| Compound | Space group | System | Theory | Result | measured |
|---|---|---|---|---|---|
| AgF₃Mg | R3̄ | - | DFT-r2SCAN | energy above hull 46 meV/atom; cohesive energy 4.17 eV/atom; density 4.71 g/cm³ | - |
| cubic lead zirconium oxide | - | - | DFT-r2SCAN | energy above hull 92 meV/atom; cohesive energy 6.06 eV/atom; density 7.99 g/cm³; formation energy with spin-orbit coupling -2.584 eV/atom | density 7.9826 g/cm³ (cubic perovskite, 520 K, X-ray density from lattice constant) |
| CsTmZnSe3 | Cmcm | - | r2SCAN+rVV10 | mean on site force constant (Cs) 29 N/m; mean on site force constant (Tm) 122 N/m; mean on site force constant (Zn) 98 N/m; mean on site force constant (Se) 105 N/m | - |
| BaZnPF | P4/nmm | - | DFT-r2SCAN | mean electron mass 0.26 m_e | - |
| In₉Ni₄Sm₁₁ | Cmmm | - | DFT-r2SCAN | energy of formation -0.6 eV/atom | - |
| CoFeLa₂ | R3m | - | r2SCAN with spin–orbit coupling | orbital moments (spins along c, Co) 0.049 μB; orbital moments (spins along a, Co) 0.044 μB | - |
| Cu₅W | P6̄2m | - | DFT-HSE06 | energy of formation 0.4 eV/atom | - |
| AsSbSe₃ | P2₁/m | - | HSE06 with spin–orbit coupling | undoped conductivity over relaxation time (300 K) 9.3e-05 ×10¹⁸ per Ω m s; undoped conductivity over relaxation time (600 K) 0.044 ×10¹⁸ per Ω m s; undoped conductivity over relaxation time (900 K) 0.44 ×10¹⁸ per Ω m s | - |
| tricalcium diarsenide(011̄2) surface | R3̄c | - | DFT-r2SCAN | surface ionization energy 4.1 eV | - |
| stannite Cu2CdSnS4 | I-42m | at 3 GPa | DFT-r2SCAN | lowest optical phonon at the zone centre (negative if imaginary) 55.83 cm⁻¹ | - |
| FMn₄O₇ | P2₁ | - | r2SCAN+U | net moment 1.1 μB/atom | - |
| nickel disilicide | Fm3̄m | - | DFT-r2SCAN | plasma energy 5.4 eV; root mean square Fermi speed 0.73 ×10⁶ m/s; states of both spins at Fermi level 0.27 per eV per atom; electron phonon coupling lambda 0.27; transport electron phonon coupling 0.31; phonon energy below which half of the transport coupling lies 20 meV | plasma energy 4.6 eV |